- Ca2AlMoO6 [P2_1/c]: hybrid DFT (HSE06) calculated band gap Eg 1.55 eV
- LaNiAu [P21/c]: DFT (r2SCAN) volume per atom 20.6 Å^3/atom
- ordered Sr0.5Ca0.5O2 [C2], hole transport: HSE06 + spin-orbit coupling peak thermoelectric power factor per relaxation time at room temperature 7.5 ×10¹⁰ W/(m K² s), peak thermoelectric power factor per relaxation time at 600 K 24 ×10¹⁰ W/(m K² s), peak thermoelectric power factor per relaxation time at 900 K 34 ×10¹⁰ W/(m K² s)
- cubic MgSe2(100) with a tetragonal calcium peroxide (001) overlayer: r2SCAN+rVV10 interface separation energy 0.37 J/m², shortest film–substrate distance 3.06 Å, interface dipole Δ -0.03 eV
- SrRhIrGe2 [F222]: PBEsol+DMFT largest long-lived d-shell local moment in the paramagnetic state 0.006 μ_B, largest instantaneous d-electron local moment 1.153 μ_B, quasiparticle mass renormalization 1.023
- Hg3(AsO4)Br [P2_13]: DFT (r2SCAN) oxygen 2p occupation number per atom 5.1, DOS-weighted average of E − E_VBM over occupied O 2p states -2.93 eV, bromine 4p occupation number per atom 5.6, DOS-weighted average of E − E_VBM over occupied Br 4p states -1.24 eV
- La4FeSb2S10 [Pbcm]: PBE+D3 spin moment per Fe atom 2.96 μ_B
- α-CaAlF5 [C2/c], Ca_i: r2SCAN with HSE06 band edges (remark: further charges may be stable) transition level ε(2+/+) measured from the VBM 7.84 eV, transition level ε(2+/+) measured down from the CBM 1.79 eV, transition level ε(+/0) measured from the VBM 8.94 eV, transition level ε(+/0) measured down from the CBM 0.70 eV
- MnRhPt6 [I4/mmm]: DFT (r2SCAN) N(E) within ~0.4 eV of EF 1.058 states/eV per atom, maximum local spin moment 4.121 μ_B
- BaIrAl2 [R-3m]: DFT (r2SCAN) unscreened free-carrier plasma energy ħω_p 4.76 eV, minimum principal-axis bare plasma energy ħω_p,min 1.88 eV, lowest plasmon excitation energy 3.47 eV, photon-energy span of the clear window above the plasmon 0.00 eV, localised surface plasmon Q factor (−ε1/ε2) for 633 nm light 0.20, αs (opaque sample) 47 %
- Rh4Pt3 [Imm2]: DFT (r2SCAN) 11 component of the elastic stiffness tensor in Voigt notation 453 GPa, 12 component of the elastic stiffness tensor in Voigt notation 211 GPa, 13 component of the elastic stiffness tensor in Voigt notation 165 GPa, 22 component of the elastic stiffness tensor in Voigt notation 386 GPa, 23 component of the elastic stiffness tensor in Voigt notation 207 GPa, 33 component of the elastic stiffness tensor in Voigt notation 434 GPa
- ScRuSn [P4/nmm]: DFT (r2SCAN) volume per atom 20.5 Å^3/atom
- Ra2UPuO6 [Fm-3m]: r2SCAN+U distance to the convex hull 0.0 meV per atom, density 9.52 g/cm^3
- rock salt LiBr: AM05 isotropic shear modulus 16.9 GPa, E (polycrystalline average) 41.3 GPa, orientation-averaged Poisson's ratio 0.225, C11 44.0 GPa, C12 15.6 GPa, C13 15.6 GPa; vs expt.: shear modulus 15.02 GPa (NaCl structure, polycrystal, 298 K, Voigt-Reuss-Hill average of single-crystal constants, from single-crystal elastic constants), Young's modulus 37.67 GPa (NaCl structure, polycrystal, 298 K, Voigt-Reuss-Hill average of single-crystal constants, from single-crystal elastic constants), Poisson's ratio 0.256 (298 K, isotropic value quoted from compiled elastic data), C11 39.4 GPa (300 K), C12 18.9 GPa (300 K)
- SrSb2S4 [Cc]: r2SCAN+rVV10 minimum Sb–S interatomic distance 2.46 Å, minimum Sr–S interatomic distance 2.99 Å
- BaLa2Ta2N6 [I4/mmm]: DFT (r2SCAN) DOS at EF with SOC 0.04 per eV per atom
- Mg2Rh4Pt2B [I4/mmm]: DFT (r2SCAN) imaginary part of the interband dielectric function at 3 eV 11, imaginary part of the interband dielectric function at 5 eV 5.4
- ZrNbNiSi3 [Amm2]: hybrid DFT (HSE06) ΔHf -0.53 eV atom⁻¹
- BiAl2Se4 [P4/nnc]: r2SCAN+rVV10 κph,a (300 K, r2SCAN BTE) 2.45 W/mK, phonon thermal conductivity along b at room temperature from r²SCAN Boltzmann transport calculations 2.45 W/mK, κph ∥ c (300 K, BTE, r2SCAN) 4.91 W/mK, cutoff MFP giving half of the total lattice thermal conductivity at room temperature by the BTE with the r2SCAN meta-GGA 62.2 nm, isotropic average of the lattice thermal conductivity tensor at room temperature without isotopic disorder (phonon Boltzmann equation, r2SCAN meta-GGA) 3.35 W/mK, r2SCAN BTE 4ph share of heat-carrying phonon scattering at room temperature 6.4 %
- CsK2AsO4 [I-42m], external pressure of 10 GPa: HSE06+BSE binding energy E_bind of the lowest momentum-direct exciton 1.116 eV, refractive index at λ = 589 nm from the Bethe–Salpeter equation 1.783
- VMn2C(011) [Pnma]: DFT (r2SCAN) workfunction 3.56 eV
- Ba3CuTi2O8 [C2/m]: hybrid DFT (HSE06) largest magnitude of the magnetisation integrated over one Cu-centred atomic sphere 0.78 μ_B
- Fe2Rh7Pt2 [P-1]: DFT (r2SCAN) iron 3d occupation number per atom 6.4, band center ε_3d − EF of occupied Fe states -3.75 eV, rhodium 4d occupation number per atom 8.2, band center ε_4d − EF of occupied Rh states -2.93 eV, platinum 5d occupation number per atom 8.9, band center ε_5d − EF of occupied Pt states -3.95 eV
- V3SnO8 [Immm]: optB86b-vdW+U maximum local spin moment 1.062 μ_B